Simulation summary

Task: estimate the r²SCAN, quasi-harmonic to first order result for LaThP2 [R-3m, #166].
Answer: r2SCAN-calculated average linear thermal expansivity at T = 300 K 7.4 ppm/K, linear thermal expansivity α averaged from 300 K to 1000 K using the r2SCAN meta-GGA 7.8 ppm/K, Grüneisen γ (300 K, r²SCAN) 1.40 and thermal pressure coefficient αK_T at 300 K calculated with r²SCAN 2.07 MPa/K

Task: estimate the r²SCAN, quasi-harmonic to first order result for CoNiBeSi [F-43m].
Answer: r2SCAN-calculated average linear thermal expansivity at T = 300 K 9.4 ppm/K, linear thermal expansivity α averaged from 300 K to 1000 K using the r2SCAN meta-GGA 10.8 ppm/K, Grüneisen γ (300 K, r²SCAN) 1.68 and thermal pressure coefficient αK_T at 300 K calculated with r²SCAN 5.96 MPa/K

Q: What does r²SCAN, quasi-harmonic to first order give for K2Mg2(SO4)3 [P213]?
A: The r2SCAN-calculated average linear thermal expansivity at T = 300 K is 13.2 ppm/K, the linear thermal expansivity α averaged from 300 K to 1000 K using the r2SCAN meta-GGA is 14.8 ppm/K, the Grüneisen γ (300 K, r²SCAN) is 1.07 and the thermal pressure coefficient αK_T at 300 K calculated with r²SCAN is 2.28 MPa/K.
In experiments on it, the linear thermal expansion coefficient is 13 10⁻⁶/K (langbeinite, 298 K).

Q: What does r²SCAN, quasi-harmonic to first order give for thortveitite-type lutetium pyrosilicate?
A: The r2SCAN-calculated average linear thermal expansivity at T = 300 K is 2.1 ppm/K, the linear thermal expansivity α averaged from 300 K to 1000 K using the r2SCAN meta-GGA is 3.3 ppm/K and the Grüneisen γ (300 K, r²SCAN) is 0.43.
As measured, Lu2Si2O7 (C2/m) has a linear thermal expansion coefficient of 5.4 10⁻⁶/K (polycrystal, 295 to 1523 K, dilatometry up to 1250 °C).